First-principles data

We ran PET-OMAD-S (machine-learned potential) on trigonal Ga2AlP3 in P3m1 and found that its average volume per atom is 20.2 Å3/atom. We ran r2SCAN+rVV10 on LiSn(NH2)3 in P21/c and found that its average volume per atom is 10.5 Å3/atom. When rhombohedral ZrV3H4 in R-3m (NSP calculation) is calculated with r²SCAN, the average volume per atom is 9.3 Å3/atom. We ran r²SCAN on hexagonal TbAuGa in P63/mmc and found that its average volume per atom is 20.9 Å3/atom. When hexagonal SiGe in P-6m2 is calculated with r²SCAN, the average volume per atom is 21.4 Å3/atom. When cubic RhAl3 in Pm-3m is calculated with PET-OMAD-S (machine-learned potential), the average volume per atom is 14.2 Å3/atom. When orthorhombic VRh in Cmmm is calculated with r²SCAN, the average volume per atom is 13.4 Å3/atom. When VRh (P4/mmm) is measured, the volume is 13.58 Å³/atom (diffraction). We ran GGA-PBEsol on BN in F-43m (+3% biaxial strain in the (001) plane) and found that its average volume per atom is 6.1 Å3/atom. Experiment gives unstrained BN (F-43m) a volume of 5.91 Å³/atom (diffraction). We ran r²SCAN on tetragonal LaMnRhSi2 in I-4m2 and found that its average volume per atom is 17.8 Å3/atom. When rhombohedral PbSnS2 in R-3m is calculated with GGA-PBE, the average volume per atom is 26.1 Å3/atom. We ran GGA-PBE on monoclinic KSbB2O6 in Cc and found that its average volume per atom is 13.0 Å3/atom. As measured, it has a volume of 12.15 Å³/atom (293 K, diffraction). When Nb2Mo2CN3 in P2/m (-1% uniaxial strain along [010]) is calculated with SevenNet-0 (machine-learned potential), the average volume per atom is 10.7 Å3/atom. When hexagonal AuAg2Pd in P-6m2 is calculated with GGA-PBEsol, the average volume per atom is 16.2 Å3/atom. We ran r²SCAN on orthorhombic LaC8 in Fmmm and found that its average volume per atom is 11.1 Å3/atom. We ran r²SCAN on CsCl-type cobalt aluminide (under biaxial strain of -0.8% in the (001) plane) and found that its average volume per atom is 11.1 Å3/atom. We ran GGA-PBEsol on delafossite silver indium oxide in R-3m (at p = 8 GPa) and found that its average volume per atom is 13.7 Å3/atom. When AgInO2 (R-3m) at ambient pressure is measured, the volume is 14.63 Å³/atom (diffraction). When monoclinic Gd2Y3P4 in C2/m is calculated with r²SCAN, the average volume per atom is 25.2 Å3/atom. When hexagonal Sc2ReC2N in P63/mmc is calculated with r²SCAN, the average volume per atom is 10.9 Å3/atom. When tetragonal InGa3P4 in P-4m2 is calculated with GGA-PBEsol, the average volume per atom is 21.3 Å3/atom. When orthorhombic SrAlSbTe4 in Pmma is calculated with r²SCAN, the average volume per atom is 36.4 Å3/atom. When trigonal Pt2Al3 in P-3m1 is calculated with LDA, the average volume per atom is 15.5 Å3/atom. We ran r²SCAN on rhombohedral RbCrH2O in R-3m and found that its average volume per atom is 13.3 Å3/atom. We ran r²SCAN on monoclinic Li2ZnSe2 in P2/m and found that its average volume per atom is 19.1 Å3/atom. We ran GGA-PBE on CrB-type vanadium monoboride and found that its average volume per atom is 9.1 Å3/atom. When it is measured, the volume is 9.16 Å³/atom (295 K, diffraction).